We ran HISS on Ag-site Pt (Pt_Ag) in tetragonal AgCuAsO4 (I-4, No. 82) (1 in 4) (remark: doubtful) and found that its calculated largest gap near EF is 2.283 eV.
When wolframite-type magnesium molybdate (P2/c, No. 13) is calculated with GW (G₀W₀@r²SCAN), the calculated largest gap near EF is 4.450 eV and the calculated ε(lowest unoccupied) − ε(highest occupied) is 4.450 eV. When MgMoO4 (C2/m) is measured, the band gap is 4.97 eV (single crystal, optical absorption edge).
We ran HSE06 hybrid DFT on S substituting for I in SrAcO2I (I4mm) (1 in 5) and found that its calculated largest gap near EF is 2.596 eV, its calculated ε(lowest unoccupied) − ε(highest occupied) is 1.484 eV, its total spin moment ms of the cell is 1 μB and its maximum spin magnetic moment on a single atom is 0.498 μB.
When Hg-site Mn (Mn_Hg) in orthorhombic Cu2HgSiS4 (Pmn21, No. 31) (1 in 4) is calculated with HSE06 hybrid DFT, the calculated largest gap near EF is 1.845 eV, the calculated ε(lowest unoccupied) − ε(highest occupied) is 1.845 eV, the total spin moment ms of the cell is 5 μB and the maximum spin magnetic moment on a single atom is 4.484 μB.
We ran HSE06 hybrid DFT on a neutral missing S atom (v_S) (next to 2 Cd and 4 Pb) in monoclinic Pb6CdSnS8 (P2/m, No. 10) (32-atom cell) and found that its calculated largest gap near EF is 0.478 eV and its calculated ε(lowest unoccupied) − ε(highest occupied) is 0.478 eV.
We ran HSE06 hybrid DFT on a neutral Al vacancy in Al2B5N7 (Cm) (70-atom cell) (remark: doubtful) and found that its calculated largest gap near EF is 1.565 eV.
We ran r2SCAN meta-GGA on Cl substituting for O in K2Pb2O3 (I213) (1 in 12) and found that its calculated largest gap near EF is 1.272 eV and its calculated ε(lowest unoccupied) − ε(highest occupied) is 0.000 eV.
We ran DFT-LDA on orthorhombic WCl3Br (Immm, No. 71) and found that its calculated largest gap near EF is 0.979 eV and its calculated ε(lowest unoccupied) − ε(highest occupied) is 0.121 eV.
We ran mBEEF on Ni-site Sb (Sb_Ni) (site 1 of 2) in rhombohedral caesium nickel fluoride (R3m, No. 160) (1 in 6) (remark: doubtful: the moment doesn't fit the electron count, so bands are partly filled on this k-mesh) and found that its calculated largest gap near EF is 1.932 eV and its calculated ε(lowest unoccupied) − ε(highest occupied) is 0.000 eV.
We ran HSE06 hybrid DFT on trigonal Li2SrSe2 (P-3m1, No. 164) and found that its calculated largest gap near EF is 3.838 eV and its calculated ε(lowest unoccupied) − ε(highest occupied) is 3.838 eV.
When trigonal ordered In0.875Ga0.125Se (P3m1, No. 156) is calculated with EV93, the calculated largest gap near EF is 0.852 eV and the calculated ε(lowest unoccupied) − ε(highest occupied) is 0.852 eV.
When trigonal zinc monoxide (P3m1, No. 156) is calculated with DFT (PBEsol), the calculated largest gap near EF is 0.680 eV and the calculated ε(lowest unoccupied) − ε(highest occupied) is 0.680 eV. In the lab, ZnO (wurtzite, P63mc) shows a band gap of 3.2 eV.
We ran HSE06 hybrid DFT on Cl-site Br (Br_Cl) in hexagonal SrHOCl (P63mc, No. 186) (1 in 8) and found that its calculated largest gap near EF is 6.358 eV and its calculated ε(lowest unoccupied) − ε(highest occupied) is 6.358 eV.
We ran DFT-LDA on In substituting for Ta in β-TaNO (P21/c) (1 in 8) (remark: doubtful: the moment doesn't fit the electron count, so bands are partly filled on this k-mesh) and found that its calculated largest gap near EF is 1.375 eV and its calculated ε(lowest unoccupied) − ε(highest occupied) is 0.000 eV. Experimentally, undoped TaNO (P21/c) has a band gap of 2.5 eV (approximate value).
We ran HSE06 hybrid DFT on Cd-site In (In_Cd) in cubic Rb2CaCdF6 (Fm-3m, No. 225) (1 in 4) and found that its calculated largest gap near EF is 5.178 eV, its calculated ε(lowest unoccupied) − ε(highest occupied) is 0.973 eV, its total spin moment ms of the cell is 1 μB and its maximum spin magnetic moment on a single atom is 0.281 μB.
When rhombohedral Ga3Al4P4As3 (R3m, No. 160) is calculated with DFT (PBEsol), the calculated largest gap near EF is 1.142 eV and the calculated ε(lowest unoccupied) − ε(highest occupied) is 1.142 eV.